First-principles data

We ran the RPA on the volume (on r2SCAN's orbitals) on Li₂SiO₃ in Cmc2₁ and found that its RPA equilibrium volume is 9.78 A^3/atom. Experiment gives it a volume of 9.83 Å³/atom (298 K, diffraction).